[experimental] ThCl4 (I41/amd, Z = 4, diffraction): volume of the conventional unit cell = 539.5 Å³, or 26.98 Å³ per atom
[experimental] C8H4F3O3S (P-1, Z = 2, 100 K, diffraction): volume of the conventional unit cell = 430.9 Å³, or 11.34 Å³ per atom
[experimental] La (double hcp, P63/mmc, 4 atoms per cell, 298 K): volume of the conventional unit cell = 149.7 Å³, or 37.42 Å³ per atom
[experimental] KLiSi2O5 (P21, Z = 2, 150 K, diffraction): volume of the conventional unit cell = 233.8 Å³, or 12.99 Å³ per atom